According to r²SCAN, harmonic, tetragonal Ag15 H2 Pd1 in I4/mmm (element: H) has an upper-to-lower edge frequency ratio of the lowest phonon band gap (r2SCAN, 1 if no gap) of 1.9, a zero-point energy (r2SCAN) of 31.8 meV/atom, a r²SCAN-calculated S$_{vib}$ at 298 K of 718 J/(mol K), a mean vibration frequency of hydrogen atoms with the r²SCAN meta-GGA of 702 cm⁻¹, a mean force constant of H (r2SCAN) of 40 N/m and an RMS displacement of H along one axis at 0 K (r2SCAN) of 0.1824 Å. At the r²SCAN+rVV10, harmonic level, monoclinic Ge1 N4 Si1 Zn2 in Pc (element: Ge) shows an upper-to-lower edge frequency ratio of the lowest phonon band gap (r2SCAN, 1 if no gap) of 1.05, a zero-point energy (r2SCAN) of 85.7 meV/atom, a r²SCAN-calculated S$_{vib}$ at 298 K of 120.8 J/(mol K), a mean vibration frequency of germanium atoms with the r²SCAN meta-GGA of 287 cm⁻¹ and a mean force constant of Ge (r2SCAN) of 466 N/m. According to r²SCAN, harmonic, CsMgBr3 (cesium magnesium bromide) in P6_3/mmc has an upper-to-lower edge frequency ratio of the lowest phonon band gap (r2SCAN, 1 if no gap) of 1.15, a zero-point energy (r2SCAN) of 20.3 meV/atom and a r²SCAN-calculated S$_{vib}$ at 298 K of 235.5 J/(mol K). At the r²SCAN+rVV10, harmonic level, hexagonal Br1 Li2 Nb1 Se2 in P6$_3$/mmc shows an upper-to-lower edge frequency ratio of the lowest phonon band gap (r2SCAN, 1 if no gap) of 1, a zero-point energy (r2SCAN) of 37.0 meV/atom and a r²SCAN-calculated S$_{vib}$ at 298 K of 177.0 J/(mol K). At the r²SCAN, harmonic level, orthorhombic In4 La1 Pt1 in Cmcm shows an upper-to-lower edge frequency ratio of the lowest phonon band gap (r2SCAN, 1 if no gap) of 1, a zero-point energy (r2SCAN) of 18.8 meV/atom and a r²SCAN-calculated S$_{vib}$ at 298 K of 272.4 J/(mol K). According to r²SCAN, harmonic, orthorhombic Ni$_3$B (trinickel boride) in Pnma has an upper-to-lower edge frequency ratio of the lowest phonon band gap (r2SCAN, 1 if no gap) of 1.38, a zero-point energy (r2SCAN) of 53.6 meV/atom and a r²SCAN-calculated S$_{vib}$ at 298 K of 90.4 J/(mol K). As measured, Ni3B (Pnma) has a standard entropy of 87.9 J/(mol K) (orthorhombic, 298 K). At the harmonic phonons (r²SCAN, with PBE+U's Born charges) level, α-Fe2O3 in R-3c shows an upper-to-lower edge frequency ratio of the lowest phonon band gap (r2SCAN, 1 if no gap) of 1, an upper limit of the r2SCAN phonon spectrum of 640 cm⁻¹, a r2SCAN-calculated lowest optical vibrational frequency at Γ (minus sign for imaginary modes) of 168 cm⁻¹ and a constant-volume heat capacity at 298 K (r2SCAN, harmonic approximation) of 96.5 J/(mol K). Measurements on it find a heat capacity of 25.4 cal/(mol K) (298 K). At the harmonic phonons (r²SCAN+rVV10, with PBEsol's Born charges) level, GdOCl in R-3m shows an upper-to-lower edge frequency ratio of the lowest phonon band gap (r2SCAN, 1 if no gap) of 1.19, a zero-point energy (r2SCAN) of 45.5 meV/atom, a r²SCAN-calculated S$_{vib}$ at 298 K of 80.7 J/(mol K) and a constant-volume heat capacity at 298 K (r2SCAN, harmonic approximation) of 65.1 J/(mol K). At the r²SCAN, harmonic level, triclinic Al2 B4 Ca2 O11 in P$\bar{1}$ shows an upper-to-lower edge frequency ratio of the lowest phonon band gap (r2SCAN, 1 if no gap) of 1.01, a zero-point energy (r2SCAN) of 104.3 meV/atom and a r²SCAN-calculated S$_{vib}$ at 298 K of 251 J/(mol K). According to r²SCAN+rVV10, harmonic, β-GaO(OH) in Pmn21 has an upper-to-lower edge frequency ratio of the lowest phonon band gap (r2SCAN, 1 if no gap) of 1.62, a zero-point energy (r2SCAN) of 133.1 meV/atom, a r²SCAN-calculated S$_{vib}$ at 298 K of 48.8 J/(mol K) and a constant-volume heat capacity at 298 K (r2SCAN, harmonic approximation) of 57.2 J/(mol K). Experimentally, GaO(OH) (Pnma) has a standard entropy of 51.6 J/(mol K) (298.15 K, low-temperature heat capacity calorimetry). At the r²SCAN, harmonic level, trigonal Au1 Ca1 Cs1 Hg3 in P3m1 shows an upper-to-lower edge frequency ratio of the lowest phonon band gap (r2SCAN, 1 if no gap) of 1.13, a zero-point energy (r2SCAN) of 12.8 meV/atom and a r²SCAN-calculated S$_{vib}$ at 298 K of 337.8 J/(mol K). At the harmonic phonons (r²SCAN, with PBEsol+U's Born charges) level, α-iron(III) oxyhydroxide (FeO(OH)) shows an upper-to-lower edge frequency ratio of the lowest phonon band gap (r2SCAN, 1 if no gap) of 1.16, a zero-point energy (r2SCAN) of 128.9 meV/atom, a r²SCAN-calculated S$_{vib}$ at 298 K of 55.2 J/(mol K) and a constant-volume heat capacity at 298 K (r2SCAN, harmonic approximation) of 63.2 J/(mol K). When FeO(OH) (Pnma) is measured, the standard entropy is 60 J/(mol K) (goethite, 298 K) and the heat capacity is 74.32 J/(mol K) (goethite). According to r²SCAN, harmonic, tetragonal H1 Li1 Pd1 in P4/mmm (element: H) has an upper-to-lower edge frequency ratio of the lowest phonon band gap (r2SCAN, 1 if no gap) of 1.42, a zero-point energy (r2SCAN) of 89.0 meV/atom, a r²SCAN-calculated S$_{vib}$ at 298 K of 58.8 J/(mol K), a mean vibration frequency of hydrogen atoms with the r²SCAN meta-GGA of 973 cm⁻¹, a mean force constant of H (r2SCAN) of 65 N/m and an RMS displacement of H along one axis at 0 K (r2SCAN) of 0.142 Å. According to r²SCAN+D4, harmonic, rhombohedral Bi2 Ge2 Po1 Te4 in R3m has an upper-to-lower edge frequency ratio of the lowest phonon band gap (r2SCAN, 1 if no gap) of 1, a zero-point energy (r2SCAN) of 15.6 meV/atom and a r²SCAN-calculated S$_{vib}$ at 298 K of 450.0 J/(mol K). At the r²SCAN+rVV10, harmonic level, cubic As1 Te1 in Fm$\bar{3}$m shows an upper-to-lower edge frequency ratio of the lowest phonon band gap (r2SCAN, 1 if no gap) of 1, a zero-point energy (r2SCAN) of 17.8 meV/atom and a r²SCAN-calculated S$_{vib}$ at 298 K of 91.6 J/(mol K). At the r²SCAN, harmonic level, cubic Laves phase HoAl$_2$ (element: Al) shows an upper-to-lower edge frequency ratio of the lowest phonon band gap (r2SCAN, 1 if no gap) of 1.42, a zero-point energy (r2SCAN) of 37.2 meV/atom, a r²SCAN-calculated S$_{vib}$ at 298 K of 89.1 J/(mol K), a mean vibration frequency of aluminum atoms with the r²SCAN meta-GGA of 248 cm⁻¹, a mean force constant of Al (r2SCAN) of 104 N/m and an RMS displacement of Al along one axis at 0 K (r2SCAN) of 0.0522 Å. According to r²SCAN+rVV10, harmonic, rhombohedral C1 F1 La2 in R$\bar{3}$m has an upper-to-lower edge frequency ratio of the lowest phonon band gap (r2SCAN, 1 if no gap) of 1.07, a zero-point energy (r2SCAN) of 36.7 meV/atom and a r²SCAN-calculated S$_{vib}$ at 298 K of 125.6 J/(mol K). At the r²SCAN, harmonic level, tetragonal LiTmO$_2$ (lithium thulium oxide) in I4$_1$/amd shows an upper-to-lower edge frequency ratio of the lowest phonon band gap (r2SCAN, 1 if no gap) of 1, a zero-point energy (r2SCAN) of 55.9 meV/atom and a r²SCAN-calculated S$_{vib}$ at 298 K of 91.2 J/(mol K). At the r²SCAN, harmonic level, tetragonal Ba1 Cs1 F1 S1 in P4/nmm shows an upper-to-lower edge frequency ratio of the lowest phonon band gap (r2SCAN, 1 if no gap) of 1, a zero-point energy (r2SCAN) of 20.9 meV/atom and a r²SCAN-calculated S$_{vib}$ at 298 K of 178.8 J/(mol K). According to r²SCAN, harmonic, rhombohedral LaGaO3 in R-3c has an upper-to-lower edge frequency ratio of the lowest phonon band gap (r2SCAN, 1 if no gap) of 1, a zero-point energy (r2SCAN) of 58.2 meV/atom, a r²SCAN-calculated S$_{vib}$ at 298 K of 110.0 J/(mol K) and a constant-volume heat capacity at 298 K (r2SCAN, harmonic approximation) of 100.5 J/(mol K). At the r²SCAN+rVV10, harmonic level, cubic Ni3 Sb4 Zr3 in I$\bar{4}$3d (element: Sb) shows an upper-to-lower edge frequency ratio of the lowest phonon band gap (r2SCAN, 1 if no gap) of 1.12, a zero-point energy (r2SCAN) of 30.0 meV/atom, a r²SCAN-calculated S$_{vib}$ at 298 K of 336 J/(mol K), a mean vibration frequency of antimony atoms with the r²SCAN meta-GGA of 145 cm⁻¹, a mean force constant of Sb (r2SCAN) of 170 N/m and an RMS displacement of Sb along one axis at 0 K (r2SCAN) of 0.0332 Å. According to r²SCAN, harmonic, cubic Ca3 Ge1 N1 in Pm$\bar{3}$m has an upper-to-lower edge frequency ratio of the lowest phonon band gap (r2SCAN, 1 if no gap) of 1, a zero-point energy (r2SCAN) of 36.7 meV/atom, a r²SCAN-calculated S$_{vib}$ at 298 K of 157.0 J/(mol K) and a constant-volume heat capacity at 298 K (r2SCAN, harmonic approximation) of 113.5 J/(mol K). According to r²SCAN, harmonic, cubic Al1 La3 O1 in Pm$\bar{3}$m has an upper-to-lower edge frequency ratio of the lowest phonon band gap (r2SCAN, 1 if no gap) of 1.64, a zero-point energy (r2SCAN) of 29.4 meV/atom, a r²SCAN-calculated S$_{vib}$ at 298 K of 186.5 J/(mol K) and a constant-volume heat capacity at 298 K (r2SCAN, harmonic approximation) of 117.0 J/(mol K). At the r²SCAN, harmonic level, TlLu(CO3)2 in C2/c shows an upper-to-lower edge frequency ratio of the lowest phonon band gap (r2SCAN, 1 if no gap) of 1.78, a zero-point energy (r2SCAN) of 95.5 meV/atom and a r²SCAN-calculated S$_{vib}$ at 298 K of 231 J/(mol K).